{"compound": "BaB2O4", "space_group": "R3c", "method": "r2SCAN", "remark": "without LO-TO splitting", "highest phonon wavenumber at q = 0 (without LO–TO splitting) [cm⁻¹]": 1548}
{"compound": "tetragonal Th4PdAg", "space_group": "I422, tetragonal", "method": "phonons alone in r²SCAN, at 300 K", "r2SCAN electron mean free path at 300 K [nm]": 2.7}
{"compound": "rhombohedral FeVO3", "space_group": "R-3, rhombohedral", "lab value": "FeVO3 (phase not stated): saturation moment per atom = 0.03 μB (4.2 K, at 11 kG, weak net moment, vibrating coil magnetometer)", "method": "r2SCAN", "largest local moment [μB]": 3.69, "magnetisation μ_0M [T]": 0.70, "absolute spin polarisation at the Fermi level [%]": 100, "energy by which FM order is favored over the best competing order [meV per magnetic atom]": -221}
{"compound": "tetragonal InAl2P2As", "space_group": "I-4m2, tetragonal", "system": "fixed GaAl2P2As cell", "method": "PBE+D3", "calculated minimum direct band gap [eV]": 1.715}
{"compound": "monoclinic Cd4Ni3Co2Se9", "space_group": "C2, monoclinic", "method": "r2SCAN", "net magnetic moment μ [μ_B/atom]": 0.00}
{"compound": "monoclinic CsNiO2", "space_group": "C2/c, monoclinic", "system": "transition: Néel", "method": "r²SCAN+U fit to orders", "Weiss constant from a fit to ordered spin states [K]": 0.0}
{"compound": "orthorhombic SrMgSn", "space_group": "Pnma, orthorhombic", "method": "r²SCAN+rVV10", "net magnetic moment μ [μ_B/atom]": 0.00}
{"compound": "orthorhombic K2AuP", "space_group": "Cmcm, orthorhombic", "method": "rSCAN", "calculated band-gap energy [eV]": 1.14}
{"compound": "orthorhombic Li2PtS2", "space_group": "Immm, orthorhombic", "method": "r²SCAN+rVV10", "net magnetic moment μ [μ_B/atom]": 0.00}
{"compound": "orthorhombic aluminum oxyfluoride", "space_group": "Pmmn, orthorhombic", "method": "rev-vdW-DF2", "theoretical density [g/cm3]": 3.38}
{"compound": "monoclinic In6PAs2Sb3", "space_group": "Cm, monoclinic", "system": "(100) plane strained biaxially by +1%", "method": "MACE-MPA-0 (machine-learned potential)", "energy difference ΔE with respect to the unstrained lattice [meV atom⁻¹]": 1.201, "avg. in-plane stress (+ = tension) [GPa]": 0.727}
{"compound": "hexagonal CsBaSb", "space_group": "P63/mmc, hexagonal", "method": "r²SCAN+rVV10", "net magnetic moment μ [μ_B/atom]": 0.00}
{"compound": "triclinic NiIrO3", "space_group": "P-1, triclinic", "method": "r²SCAN+U", "largest local moment [μB]": 1.63, "magnetisation μ_0M [T]": 0.00}
{"compound": "rocksalt lithium chloride", "lab value": "shear modulus = 19.23 GPa (NaCl structure, polycrystal, 298 K, Voigt-Reuss-Hill average of single-crystal constants, from single-crystal elastic constants), Young's modulus = 47.97 GPa (NaCl structure, polycrystal, 298 K, Voigt-Reuss-Hill average of single-crystal constants, from single-crystal elastic constants), C11 = 49.4 GPa (single crystal, 300 K), C12 = 22.8 GPa (single crystal, 300 K), C44 = 24.6 GPa (single crystal, 300 K)", "method": "PBE", "G_Hill [GPa]": 20.39, "VRH Young's modulus [GPa]": 50.40, "elastic stiffness constant C11 [GPa]": 51.94, "elastic stiffness constant C12 [GPa]": 21.76, "elastic stiffness constant C44 [GPa]": 24.95}
{"compound": "tetragonal K3Cu4F12", "space_group": "P4/mmm, tetragonal", "method": "r2SCAN", "theoretical density [g/cm3]": 4.04, "cohesive energy [eV atom⁻¹]": 3.74, "DOS at E_F [per eV per atom]": 0.15}
{"compound": "calcite CaCO3", "space_group": "R-3c", "lab value": "volume = 12.25 Å³/atom (295 K, diffraction)", "method": "PBEsol", "average volume per atom [Å³ per atom]": 12.2}